formula & space group & system & theory & remark & result & experiment \\
\hline
MgPtZn4 & P6/mmm, no. 191 & - & r2SCAN & - & states at Fermi level with spin-orbit coupling 0.23 per eV per atom; cohesive energy with spin-orbit coupling 2.45 eV/atom & - \\
monoclinic HfZrO4 (001) [ferroelectric hafnia (100)] deposited on SiO2 (001) (P4_12_12) & - & - & r²SCAN+rVV10 & - & shortest distance across 1.63 Å; interface dipole -0.44 eV & - \\
Ba6ZnIn & I4/mmm & - & r2SCAN & - & quadrupole coupling size (In) 34.0 MHz; highest NQR line (In) 5.67 MHz & - \\
Pb4Br4ICl3 & Cm & - & HSE06 & - & calculated band gap 3.5 eV & - \\
olivine-type Ca2GeO4 (010)/rhombohedral CaCN2 (01-12) stack & - & - & r²SCAN+rVV10 with HSE06 band edges & - & valence offset (film less substrate) -2.09 eV; conduction offset (film less substrate) -1.49 eV & - \\
CsReBr4 & Pbca, no. 61 & - & r²SCAN+rVV10 & - & elastic constant (C44) 3.2 GPa; elastic constant (C55) 6.1 GPa; elastic constant (C66) 10.8 GPa & - \\
Zr2SnSe6 & P-31m, no. 162 & - & r²SCAN+D3(BJ) & - & bulk modulus 32 GPa & - \\
CsPt4O8 & R-3m, no. 166 & - & r2SCAN & - & volume 19 Å³ per atom & - \\
Sr2Au4Ga3Sb & P-4m2, no. 115 & - & r2SCAN & - & colour CIELAB (L*) 83; colour CIELAB (a*) -2; colour CIELAB (b*) 7; colour CIELAB (C*) 8 & - \\
Pd6GaSn & P4/mmm, no. 123 & - & r2SCAN & - & volume 15 Å³ per atom & - \\
Ba3In2Si4 & C2/m & - & r2SCAN & - & permittivity at 633 nm (ε1) 11; permittivity at 633 nm (ε2) 17 & - \\
delafossite CoPdO2 & - & - & r2SCAN & - & plasma energy 3.8 eV; root mean square Fermi speed 0.67 ×10⁶ m/s; states of both spins at Fermi level 0.12 per eV per atom; electron phonon coupling lambda 0.06; transport electron phonon coupling 0.07; phonon energy below which half of the transport coupling lies 18 meV & plasma energy = 4.09 eV (single crystal, in the basal plane, Drude fit to the optical conductivity) \\
wurtzite BeO & P63mc & N on O's site, in the growth that favours it most & r²SCAN with HSE06 band edges & - & formation energy with Fermi level at valence band top (charge +3) 0.26 eV; formation energy with Fermi level at valence band top (charge +1) 1.21 eV; formation energy with Fermi level at valence band top (charge 0) 2.64 eV; formation energy with Fermi level at valence band top (charge -1) 5.47 eV & - \\
La2Ni6Al & P-3m1 & - & r2SCAN & - & electrons per atom (filled shells, Al 3p) 2.2; band centre from the Fermi level (filled shells, Al 3p) -3.16 eV & - \\
Mn2GaC MAX phase & - & - & r2SCAN & - & volume 11 Å³ per atom & - \\
MgMn2GaO6 & P1 & - & r²SCAN+U & - & states at the Fermi level per eV per atom of its element (Mn 3d) 0.043; states at the Fermi level per eV per atom of its element (Ga 4s) 0.00; states at the Fermi level per eV per atom of its element (Ga 4p) 0.001; states at the Fermi level per eV per atom of its element (O 2p) 0.013 & - \\
ordered TiSe0.25Te1.75 & Pm, no. 6 & - & LDA & doubtful: it includes the strain energy of another functional's geometry & formation energy -0.6 eV per atom & - \\
Mg2ZnP2 & P3m1, no. 156 & - & r2SCAN & - & elastic constant (C11) 142 GPa; elastic constant (C12) 52.4 GPa; elastic constant (C13) 37.9 GPa; elastic constant (C33) 108 GPa; elastic constant (C44) 27.7 GPa; elastic constant (C14) -12.5 GPa & - \\
ordered Ge0.625Si0.375 & P-4m2, no. 115 & - & rSCAN & - & calculated widest gap near the Fermi level 0.614 eV; calculated gap between filled and empty levels 0.614 eV & - \\
RbTcI6 & C2/m, no. 12 & - & r²SCAN+rVV10 & - & sizes of spin moments (with spin-orbit coupling, Tc) 2.20 μB; net spin moment (with spin-orbit coupling) 2.93 μB per formula unit & - \\
Sc2H2ClBr3 & P3m1, no. 156 & - & PET-MAD-S 1.6+D3(BJ) (machine-learned potential) & - & shear modulus (Hill average) 22.96 GPa; Young's modulus (Hill average) 56.95 GPa; elastic constant C11 131.1 GPa; elastic constant C12 33.97 GPa; elastic constant C13 6.70 GPa; elastic constant C33 38.43 GPa & - \\
CoAuSb2 & P-3m1, no. 164 & - & r2SCAN & - & formation energy 0.0 eV per atom & - \\
Sr2PtO4 & Cmmm, no. 65 & - & r2SCAN & - & transverse speed of sound in a polycrystal 2.737 km/s; elastic Debye temperature 354.5 K & - \\
CsMg4P3 & P4/mmm, no. 123 & - & r²SCAN+rVV10 & - & energy above hull 0.0 meV/atom; cohesive energy 3.15 eV/atom; density 2.70 g/cm³ & - \\
Pd4CuAl & C2/m, no. 12 & - & r2SCAN & - & mean Bader charge (Pd) -0.56 e; mean Bader charge (Cu) 0.22 e; mean Bader charge (Al) 2.02 e & - \\
NaCe2(PO4)3 & Cc, no. 9 & - & r2SCAN & - & volume 13 Å³ per atom & - \\
Sr4MnRuO8 & Cmmm, no. 65 & - & r²SCAN+U & - & shear modulus 52.3 GPa; Young's modulus 138 GPa; Poisson ratio 0.32; density 5.48 g/cm³; hydrostatic bulk modulus 127 GPa; universal anisotropy index 1.6 & - \\
FePt3Ga & C2/c, no. 15 & - & r2SCAN & - & sizes of spin moments (with spin-orbit coupling, Fe) 3.37 μB; sizes of spin moments (with spin-orbit coupling, Pt) 0.20 μB; net spin moment (with spin-orbit coupling) 3.87 μB per formula unit & - \\
La4InSnN & Cmcm, no. 63 & - & r2SCAN & metallic, and in good metals electrons carry most of the heat & bulk over shear modulus 2.06; longitudinal sound speed 3.82 km/s; transverse sound speed 2.07 km/s; mean sound speed 2.31 km/s; Debye temperature 220 K; minimum lattice thermal conductivity 0.45 W/(m K) & - \\
NdCuTe2 & P2_1/c, no. 14 & (11-1) surface & r²SCAN+rVV10 & 4f levels left out & surface ionization energy 5.0 eV & - \\
SrTaTeO6 & P-31c & - & r2SCAN & - & quadrupole coupling size (Ta) 368 MHz; highest NQR line (Ta) 78.9 MHz; field gradient Vzz (Te) 0.92 ×10²¹ V/m²; field gradient's asymmetry (Te) 0.00; field gradient Vzz (O) 7.77 ×10²¹ V/m²; field gradient's asymmetry (O) 0.21 & - \\
Bi2S2Se & Immm, no. 71 & - & HSEsol & - & calculated smallest direct gap 1.356 eV & - \\